| formula | symmetry | system | experiment | functional | remark | result |
|---|---|---|---|---|---|---|
| monoclinic CaP$_{4}$ | P2$_{1}$/c | - | - | vdW-DF3-opt2 | doubtful: it includes the strain energy of another functional's geometry | formation energy -0.51 eV per atom |
| tetragonal MnCo$_{3}$Pd$_{2}$Ni$_{2}$ | P$\bar{4}$m2 | - | - | MS-B86bl | - | net magnetic moment 1.40 μB per atom |
| Tl(0001) on top of Si$_{3}$N$_{4}$(0001) (β-silicon nitride structure) | - | - | - | r²SCAN+rVV10 | this method failed its lab check | work of separation 0.66 J/m²; work of adhesion (at most twice the metal's surface energy) 0.66 J/m² |
| tetragonal Hf$_{3}$ZrCN$_{3}$ | I4mm | same cell size and shape as Hf$_{3}$TiCN$_{3}$ | - | TPSS | - | density of states within about 0.2 eV of the Fermi level 0.254 states/eV per atom |
| trigonal BaZn$_{2}$P$_{2}$ | P$\bar{3}$m1 | carriers: electrons | - | full matrix elements in PBEsol, on HSE06's bands | - | electron mobility from full matrix elements 65 cm²/(V s) |
| MnSc2NpO8 | Cmmm | - | - | DFT (r2SCAN) | - | electron mass (along c) 1.3 m_e; electron mass (along a) 3.4 m_e; electron mass (along b) 4.6 m_e |
| Au2InAlSSe3 | P1 | - | - | DFT (PBEsol) | - | formation energy -0.42 eV per atom |
| orthorhombic Li$_{3}$SbS$_{3}$ | Pna2$_{1}$ | - | - | DFT (r2SCAN) | signs depend on the cell's orientation | electrons' part of the Pockels coefficient (r33) -0.52 pm/V; electrons' part of the Pockels coefficient (r42) -0.29 pm/V; electrons' part of the Pockels coefficient (r13) 0.00 pm/V; electrons' part of the Pockels coefficient (r23) -0.32 pm/V; electrons' part of the Pockels coefficient (r51) 0.00 pm/V |
| hexagonal Zr$_{3}$Cu$_{2}$In$_{3}$ | P$\bar{6}$2m | - | - | DFT (r2SCAN) | - | theoretical band gap 0.00 eV |
| rhombohedral ZrS$_{2}$Br$_{12}$ | R$\bar{3}$m | - | - | hybrid DFT (HSE06) | - | theoretical least direct gap 2.71 eV; theoretical band gap with spin-orbit coupling 2.58 eV |
| monoclinic MgSnO$_{3}$ | P2$_{1}$/m | under biaxial strain of +3% in the (001) plane, other dimensions fixed | MgSnO3 (phase not stated): optical gap = 3.38 eV (film, direct allowed, spray-deposited from 1:1 Mg:Sn solution, annealed at 500 C, Tauc plot) | MVS | - | theoretical band gap 2.59 eV |
| tetragonal In$_{2}$PbF$_{4}$ | I4/mmm | - | - | rVV10 | - | lowest optical phonon at the zone centre (negative if imaginary) 55.45 cm⁻¹ |
| tetragonal Y$_{4}$UAs$_{5}$ | I4/m | - | - | DFT (r2SCAN) | - | nearest neighbours (U–As) 2.91 Å; nearest neighbours (Y–As) 2.91 Å |
| triclinic CoSnCl$_{5}$F | P1 | - | - | hybrid DFT (HSE06) | - | lowest optical phonon at the zone centre (negative if imaginary) 79.97 cm⁻¹ |
| monoclinic CuTiTe$_{2}$ | P2$_{1}$/m | - | - | DFT (r2SCAN) | - | formation energy -0.59 eV per atom |
| orthorhombic TiPd$_{2}$Pt | Amm2 | - | - | DFT (r2SCAN) | - | mean Bader basin volume (Ti) 9.3 Å³; mean Bader basin volume (Pd) 15.9 Å³; mean Bader basin volume (Pt) 18.3 Å³ |
| 2H-PbI$_{2}$ | P$\bar{3}$m1 | - | - | r²SCAN+rVV10 | - | rms displacement along one axis at 0 K (Pb) 0.045 Å; rms displacement along one axis at 0 K (I) 0.050 Å |
| tetragonal Ba$_{2}$AgScO$_{4}$ | P4/mmm | - | - | DFT (r2SCAN) | - | bulk over shear modulus 2.55; longitudinal sound speed 4.94 km/s; transverse sound speed 2.51 km/s; mean sound speed 2.81 km/s; Debye temperature 320 K; minimum lattice thermal conductivity 0.81 W/(m K) |
| tetragonal GeO$_{2}$ (110) | I4/m | - | - | DFT (r2SCAN) | - | surface ionization energy 8.75 eV |
| Rb2AgAsCl6 | Fm-3m | - | - | r²SCAN+rVV10 | - | volume 26.9 Å³ per atom |
| orthorhombic ZrSi$_{2}$C$_{3}$ | Imm2 | -3% uniaxial strain parallel to [010] | - | mBJ | - | theoretical band gap 1.33 eV |
| tetragonal K$_{2}$CaTa$_{2}$O$_{7}$ | I4/mmm | - | - | r²SCAN shifted to the HSE06 gap | - | onset of direct absorption at 1 per μm 4.83 eV; theoretical onset above band gap 1.23 eV; onset of direct absorption at 10 per μm 5.47 eV; direct absorption at 589 nm 0.00 per μm; efficiency of an ideal solar cell 0.5 μm thick by direct absorption 0.0 % |
| LaMn2Si2 | I4/mmm | - | ordered moment = 2.4 μB (for Mn, roughly, the total moment in a canted structure, at 2 K, by neutron diffraction) | hybrid DFT (HSE06) | - | density of states within about 0.2 eV of the Fermi level 0.254 states/eV per atom; spin polarisation near the Fermi level -35.21 %; largest spin moment on one atom 4.221 μB |
| CaCr2Al10 | P4/nmm | - | - | DFT (r2SCAN) | - | log moment slope with log volume 1.79; hydrostatic bulk modulus 83.2 GPa |